Calculated properties

We ran r2SCAN meta-GGA on Ag2VO2(AsO4) (space group P-1) and found that its B0 is 64 GPa. We ran r²SCAN+U on Ca2TiVO6 (space group C2/m) and found that its B0 is 190 GPa. When HfFeSi (space group Pnma) is calculated with r2SCAN meta-GGA, the B0 is 166 GPa. We ran PET-OMAD-S (machine-learned potential) on In5AlSb5As (space group P3m1) and found that its B0 is 46 GPa. We ran r²SCAN+U on tetrahedral lithium iron dioxide and found that its B0 is 88 GPa. Experimentally, LiFeO2 (disordered rock salt, Fm-3m) has a bulk modulus of 152.8 GPa (300 K, synchrotron powder XRD). We ran HSE06 hybrid DFT on Mg4HgSeTe4 (space group Imm2) and found that its B0 is 39 GPa. We ran GGA-PBEsol on BaCa3Se4 (space group Pm-3m) and found that its B0 is 48 GPa. When YMgPdZn (space group F-43m) is calculated with r2SCAN meta-GGA, the B0 is 80 GPa. When La2AlRhO6 (space group Fm-3m) is calculated with r2SCAN meta-GGA, the B0 is 209 GPa. When BaMnNiP2 (space group I-4m2) is calculated with r2SCAN meta-GGA, the B0 is 68 GPa. We ran GGA-PBEsol on In5Al3P8 (space group R3m) and found that its B0 is 73 GPa. We ran r2SCAN meta-GGA on HfCoC (space group P-62m) and found that its B0 is 251 GPa.